Computed values

When Nd on Cu's site in BaCu2GeS4 (P3121) is calculated with HSE06 (remark: 4f levels left out), the transition level ε(+2/0) measured from the VBM is 1.31 eV, the transition level ε(+2/0) measured down from the CBM is 1.08 eV, the transition level ε(0/-2) measured from the VBM is 2.08 eV and the transition level ε(0/-2) measured down from the CBM is 0.30 eV.
When Cu2RhBr6 (C2/m, monoclinic) is calculated with r²SCAN, the average on-site plus induced spin moment μs per Cu is 0.50 Bohr magnetons.
When ordered Mg0.5Zn0.5S (R3m, rhombohedral) is calculated with r²SCAN, the directionally averaged lattice thermal conductivity κL at 300 K is 15.96 W/mK, the phonon thermal conductivity κph in the plane normal to c at 300 K is 17.11 W/mK, the c-axis component of the lattice thermal conductivity tensor at 300 K is 13.65 W/mK and the orientation-averaged phonon thermal conductivity at 300 K for isotopically pure material is 16.69 W/mK.
When a neutral V vacancy in NbV3O8 (Cm) (site 2a at 0.3 0 0.97, V-rich) is calculated with r2SCAN+U, the E_f is 4.21 eV.
We ran r²SCAN on In3BN2As2 (Cm) and found that its lowest optical-branch frequency at the BZ center (negative for an imaginary mode) is 54.72 cm-1.
When Ni21Zn2B20 (I4/mmm, tetragonal) is calculated with r²SCAN, the reflectance (λ = 450 nm) is 42 %, the reflectance (λ = 550 nm) is 47 %, the reflectance (λ = 633 nm) is 43 % and the reflectance (λ = 650 nm) is 43 %.
We ran PBEsol on TaIrRhZn (I-4m2) and found that its lowest optical-branch frequency at the BZ center (negative for an imaginary mode) is 133.9 cm-1.
We ran r2SCAN+rVV10 on AgBeCl3 (P2_1/c, monoclinic) and found that its valence-band separation Ev1 − Ev2 is 0.00 eV.
When CsKReS4 (P2_1/m, monoclinic) is calculated with r2SCAN+rVV10, the avg. Bader charge (Cs) is 0.83 e, the avg. Bader charge (K) is 0.83 e, the avg. Bader charge (Re) is 1.35 e and the avg. Bader charge (S) is -0.75 e.
We ran HSE06 on the Al(Sn) defect in pabstite (BaSnSi3O9) (remark: further charges may be stable) and found that its acceptor ionization energy (0/-1) is 0.98 eV and its transition level ε(0/-1) measured down from the CBM is 4.82 eV.
We ran evGW0@r2SCAN on the Al(In)^0 defect in InGaAl4Sb6 (Pm, monoclinic) (48-atom simulation cell) and found that its theoretical largest Eg near the Fermi energy is 1.493 eV and its theoretical energy gap between occupied and unoccupied states is 1.493 eV.
We ran r²SCAN on SrSn5 (Immm) and found that its shear modulus μ is 20.5 GPa, its Young's modulus (Y) is 53.0 GPa, its Poisson's coefficient ν is 0.29, its theoretical density is 6.37 g cm⁻³, its incompressibility K is 42.1 GPa and its universal anisotropy index A^U is 0.67.
We ran HSE12s on the Co(Rh) defect (12-fold site) in Rh3CuGa4 (C2/m, monoclinic) (site fraction 1/12) and found that its electronic DOS in a window of about ±0.4 eV centered on the Fermi energy is 0.196 states/eV per atom.
We ran r²SCAN on the (001) surface of Eu(BH4)2 (Pbcn) (ending in H over H) and found that its displacement of surface hydrogen atoms away from the middle of the slab is -0.23 Å.
We ran r²SCAN on the (201) surface plane of Y5Ni10Al2 (Cm, monoclinic) (without spin polarization) and found that its surface energy per unit area is 1.56 J/m^2.
We ran r²SCAN on InAl2Ge2 (P-3m1, trigonal) (remark: metallic, and in good metals electrons carry most of the heat) and found that its Pugh's ductility index (B/G) is 2.48, its longitudinal elastic wave velocity (vl) is 4.16 km s⁻¹, its shear wave velocity is 2.13 km s⁻¹, its vm is 2.38 km s⁻¹, its T_Debye is 256 K and its minimum lattice contribution to the thermal conductivity is 0.61 W/mK.
We ran MACE-MPA-0 (machine-learned potential) on Ag12Sn2BiP (I4/mmm, tetragonal) and found that its isotropic shear modulus μ (Hill approximation) is 14.03 GPa, its Hill-averaged Young's modulus is 39.48 GPa, its C11 is 85.70 GPa, its C12 is 58.40 GPa, its C13 is 65.97 GPa and its C33 is 85.27 GPa.
We ran r2SCAN+rVV10 on NdSe(100) grown on Pd2B(010) and found that its interfacial work of separation is 1.86 J/m^2, its minimum interfacial distance is 2.58 Å and its contact potential difference is -2.06 eV.
When Gd3AlCrS7 (P1, triclinic) is calculated with r²SCAN, the me* (25° from a*) is 6.4 m₀, the electron effective mass at 13° from [1−10] is 8.1 m₀ and the electron effective mass in a direction tilted 14 degrees from the perpendicular to the ab plane is 17 m₀.
When WFeSi (F-43m) is calculated with r²SCAN, the formation enthalpy is -0.16 eV/atom.
When the O(P) defect in ordered CdSn0.5Si0.5P2 (I-4, tetragonal) is calculated with HSE06, the transition level ε(+1/-1) measured from the VBM is 1.08 eV and the transition level ε(+1/-1) measured down from the CBM is 0.87 eV.
When the (100) surface of HfTi2N3 (Cmmm) is calculated with r²SCAN, the surface energy per unit area is 1.52 J/m^2.
We ran HSE06 on HfTiAg (P4/nmm, tetragonal) and found that its lowest optical-branch frequency at the BZ center (negative for an imaginary mode) is 73.56 cm-1.
We ran r²SCAN on GaSiF5 (Immm, orthorhombic) (remark: elastically unstable) and found that its theoretical density is 2.95 g cm⁻³.
We ran r²SCAN on V4CrOs (P3m1, trigonal) and found that its formation enthalpy is -0.26 eV/atom.
We ran r²SCAN on CsH2AsO4 (Fdd2, orthorhombic) and found that its electron m* (∥ b) is 0.49 m₀, its effective mass of electrons along the crystallographic a axis is 0.49 m₀ and its electron effective mass along c is 0.58 m₀.
When GeSiB31As31 (R3m, rhombohedral) (temperature: 300) is calculated with Boltzmann equation in PET-MAD, on a structure that the potential relaxed and DFT didn't, the mean lattice thermal conductivity κL at 300 K (BTE, machine learning potential) is 316.11 W/mK, the largest eigenvalue of the κl tensor at 300 K (MLIP + BTE) is 368.06 W/mK, the κL along the lowest-κ direction at 300 K (MLIP, BTE) is 290.14 W/mK, the MLIP-based Boltzmann-transport lattice thermal conductivity anisotropy (highest/lowest direction) at 300 K is 1.27, the directionally averaged lattice thermal conductivity κL of the isotopically pure crystal at 300 K from the phonon BTE with an ML potential is 371.03 W/mK and the mean relative phonon linewidth at 300 K (BTE, machine-learning potential) is 0.04 %.
When the C(Hf) defect in ferroelectric orthorhombic HfO2 is calculated with r2SCAN with HSE06 band edges (remark: further charges may be stable), the no. of unpaired electrons for defect charge -4 is 0.00.
We ran r2SCAN+rVV10 on Hg2CdTeSe2 (Cmc2_1, orthorhombic) and found that its shear modulus μ is 13 GPa and its Young's modulus (Y) is 35 GPa.
When LaMn2Si2 (I4/mmm) is calculated with r²SCAN, the largest atomic magnetic moment is 3.53 Bohr magnetons, the spontaneous magnetization is 0.00 T, the spin polarization ratio at the Fermi energy (absolute value) is 0.00 % and the E(lowest non-FM order) − E(FM) is -127 meV per magnetic atom. In experiments on LaMn2Si2 (I4/mmm), the ordered moment is 2.4 μB (for Mn, 2 K, neutron diffraction) and the saturation moment per atom is 0.616 μB (ThCr2Si2 type, powder, 4.2 K, at 20 kOe, Faraday method).
We ran r²SCAN on Mg2ScNpN4 (P2/m, monoclinic) and found that its electron effective mass at 7° from [10−1] is 1.1 m₀, its electron m* (∥ b) is 3.5 m₀ and its electron effective mass at 5° from [101] is 3.7 m₀.
When PdPt2Bi2 (R-3m, rhombohedral) is calculated with r²SCAN (remark: metallic, and in good metals electrons carry most of the heat), the Pugh's ductility index (B/G) is 4.24, the longitudinal elastic wave velocity (vl) is 3.33 km s⁻¹, the shear wave velocity is 1.41 km s⁻¹, the vm is 1.59 km s⁻¹, the T_Debye is 171 K and the minimum lattice contribution to the thermal conductivity is 0.44 W/mK.